Simulation summary

Formula	Space group	measured	Method	ΔHf [eV/atom]
ordered InAs0.875P0.125	F-43m, No. 216	-	HSE06 hybrid DFT	-0.34
K3YCl6	R-3, No. 148	-	WC	-2.18
NbPdAg	I4mm, No. 107	-	rSCAN	0.01
HgZnSSe	Cm	-	DFT (PBEsol)	-0.43
ordered Hf0.5Ti0.5O2	I41/a, No. 88	HfTiO4 (orthorhombic alpha-PbO2 type, disordered, Pbcn): formation enthalpy -2034 kJ/mol, or -3.513 eV/atom (powder, 298 K, oxide-melt solution calorimetry with tabulated oxide enthalpies)	r2SCAN meta-GGA	-3.54
livingstonite (HgSb4S8)	-	-	vdW-DF3-opt2	-0.28
Al4ZrTi2O12	R-3, No. 148	-	r2SCAN meta-GGA	-3.39
ZnFeGe2O6	P21/c, No. 14	-	r²SCAN+U	-1.79